DFT results

DFT (r2SCAN) gives Sb0.5P0.11Se0.39 glass (remark: a learned potential made the glass) a total dielectric constant (electronic + ionic) of 31.360.
PET-MAD-S 1.6 (machine-learned potential) gives AsS2 [Pa-3] (remark: doubtful: it includes the strain energy of another functional's geometry) a ΔE (vs. P21 phase) of 372.8 meV/atom.
DFT (r2SCAN) gives InO8V2Y [I-4] a min. optical phonon freq. at Γ (imag. as negative) of 134.1 cm-1, a mean electronic dielectric constant ε∞ of 4.961, a directionally averaged long-wavelength refractive index of 2.227 and a birefringence (ne − no) of -0.115.
r²SCAN+rVV10 gives Cu2CdGeTe4(001) [I-42m] on Si(100) [Fd-3m] a closest atomic contact across the interface of 2.26 angstrom and a potential step due to the interface dipole of 0.0422 eV.
DFT (r2SCAN) gives RhSi2Sr [R-3m] a zz component of the Sr electric-field-gradient tensor in its principal axis system of 0.10 ×10²¹ V/m², a Sr quadrupolar asymmetry parameter ηQ of 0.00, an unsigned quadrupole coupling constant (QCC) of Sr of 0.770 MHz, a highest nuclear quadrupole resonance frequency of strontium of 0.128 MHz, a zz component of the Rh electric-field-gradient tensor in its principal axis system of 7.97 ×10²¹ V/m² and a Rh quadrupolar asymmetry parameter ηQ of 0.00.
hybrid DFT (HSE06) predicts that C7H4ONBr [P2_1] has a calculated Eg (direct) of 3.50 eV and a calculated band gap with SOC of 3.50 eV.
DFT (r2SCAN) gives BaGaLaO4 [P2_1/m] a zz component of the Ba electric-field-gradient tensor in its principal axis system of -11.9 ×10²¹ V/m², a Ba quadrupolar asymmetry parameter ηQ of 0.25, an unsigned quadrupole coupling constant (QCC) of Ba of 67.7 MHz, a highest nuclear quadrupole resonance frequency of barium of 34.2 MHz, a zz component of the La electric-field-gradient tensor in its principal axis system of 13.1 ×10²¹ V/m² and a La quadrupolar asymmetry parameter ηQ of 1.
r²SCAN+rVV10 with HSE06 band edges predicts that MoSe2(0001) [P6_3/mmc] with a CaPtF6(01-12) [R-3] overlayer has a valence band discontinuity ΔEv (positive if higher in CaPtF6) of -3.30 eV and a conduction band discontinuity ΔEc (positive if higher in CaPtF6) of -0.05 eV.
DFT (r2SCAN) predicts that RhTiRuSe4 [Cm] has a magnetic moment of 0.05 Bohr magnetons per atom.
r²SCAN with HSE06 band edges gives the point defect N_Se in olivine-type GeMg2Se4 (Wyck. 4c, x/a = 0.07, y/b = 0.25, z/c = 0.75) (remark: further charges may be stable) a (0/−) CTL above the VBM of 0.62 eV and a (0/−) CTL below the CBM of 1.81 eV.
r²SCAN+rVV10 gives Cl2Cs5O4Ta [Amm2] an electron effective mass along b of 0.43 m0, an effective electron mass in the c direction of 0.50 m0 and an electron effective mass along a of 0.51 m0.
MACE-MPA-0 (machine-learned potential) predicts that AlBi2O6Ru [R-3] has a min. optical phonon freq. at Γ (imag. as negative) of 87.36 cm-1.
PET-MAD-S 1.6 (machine-learned potential) gives K2O6SnW [Fm-3m] a min. optical phonon freq. at Γ (imag. as negative) of 155.6 cm-1, a Tr(κL)/3 at 300 K of 15.57 W/mK and a mean κ_lat of the monoisotopic crystal at T = 300 K of 15.91 W/mK.
DFT (r2SCAN) predicts that BaMg4Sn8 [I4/mmm] has a shear modulus G of 5.3 GPa, a tensile modulus of 15.3 GPa, a Poisson coefficient of 0.44, a mass per unit volume of 5.66 g/cc, a bulk modulus B of 43.8 GPa and a universal anisotropic index of 2.2.
r²SCAN shifted to the HSE06 gap predicts that high-pressure cesium pentaborate has a direct absorption onset at α = 1 μm⁻¹ of 8.60 eV, a calculated blueshift of the absorption onset from the bandgap of 0.70 eV, a direct absorption onset at α = 10 μm⁻¹ of 9.10 eV, a direct-transition absorption coefficient α(589 nm) of 0.00 per μm and an ideal solar cell efficiency η (thickness L = 0.5 μm, direct absorption) of 0.0 %.
r²SCAN+rVV10 gives In2S2Se2Zn [P1] a V/N of 25.2 Å³ per atom.
hybrid DFT (HSE06) gives AgCu7F12 [Im-3] a calculated single-spin-channel band gap of 2.31 eV.
DFT (r2SCAN) gives K3NbO3S [P21/m] an electron effective mass for density of states calculations of 0.61 m0, a conduction-band effective DOS at 300 K of 1.2e+19 per cm³, a splitting between the lowest and second-lowest conduction bands of 0.41 eV, a hole eff. mass of 13 m0, a valence-band density-of-states effective mass of 11 m0 and an effective density of states at the valence band edge at 300 K of 8.7e+20 per cm³.
hybrid DFT (HSE06) predicts that Mg2Zn2SeTe3 [Cm] has a calculated VBM–CBM gap of 2.23 eV.
DFT (r2SCAN) predicts that Co2Hf2Pd [P4/mbm] has a Fermi-level density of states of 0.57 per eV per atom.
r²SCAN+rVV10 shifted to the HSE06 gap gives Ga2Se2Te [Cc] a calculated blueshift of the absorption onset from the bandgap of 0.13 eV, a direct absorption onset at α = 10 μm⁻¹ of 2.96 eV, a direct-transition absorption coefficient α(589 nm) of 0.00 per μm and an ideal solar cell efficiency η (thickness L = 0.5 μm, direct absorption) of 16.5 %.
DFT (r2SCAN) predicts that SrMgAg2Al2 [P-3m1] has an ωp of 5.39 eV, an RMS Fermi velocity of 8.11 ×10⁵ m/s, a product of electrical resistivity ρ and carrier mean free path λ of 14.9 ×10⁻¹⁶ Ω m², a smallest intraband plasma frequency of 2.14 eV, a largest principal plasma frequency of 6.42 eV and a ρ0λ along the best axis of 10.8 ×10⁻¹⁶ Ω m².
DFT (r2SCAN) predicts that Cu2AgAl2 [P4/mbm] has a minimum Cu–Al interatomic distance of 2.49 angstrom and a dNN(Ag–Ag) of 2.74 angstrom.
HLE16 predicts that Br6CdK2Sn [R3] has a calculated lowest direct bandgap of 2.902 eV.
In the lab, SrCO3 (Pnma) shows a volume of 12.84 Å³/atom (diffraction). rev-vdW-DF2 predicts that strontium carbonate [R3m] has a V/N of 12.8 Å³ per atom.
r²SCAN+rVV10 with HSE06 band edges predicts that H vacancy in C6H6AgNO3S [P21/c] (site 4e at 0.13 -0.01 0.61) (remark: further charges may be stable) has a number of unpaired electrons per defect of charge 0 of 1 and a number of unpaired electrons per defect of charge -1 of 0.00.
hybrid DFT (HSE06) predicts that Al2RuTi [F-43m] (at 12 GPa) has a min. optical phonon freq. at Γ (imag. as negative) of 226.9 cm-1.
PBE0 predicts that Th3P4-type La3Te4 has a calculated VBM–CBM gap of 0.00 eV.
DFT (LDA) predicts that Al4Ga3InP8 [R3m] has a hole conductivity effective mass (directional harmonic mean) of 0.406 m0.
r²SCAN+rVV10 predicts that As2Ca2CsRb [P4mm] has an average Cs Bader charge of 0.66 e, an average Rb Bader charge of 0.74 e, an average Ca Bader charge of 1.37 e and an average As Bader charge of -2.07 e.
hybrid DFT (HSE06) predicts that Sr3Mn2O5Cl2 [I4/mmm] has a calculated single-spin-channel band gap of 4.84 eV.
DFT (r2SCAN) gives Ag3Li2O6Pu [C2/m] a Li root mean square displacement (1D RMSD) at 0 K of 0.089 angstrom, an Ag root mean square displacement (1D RMSD) at 0 K of 0.043 angstrom, a Pu root mean square displacement (1D RMSD) at 0 K of 0.027 angstrom and an O root mean square displacement (1D RMSD) at 0 K of 0.059 angstrom.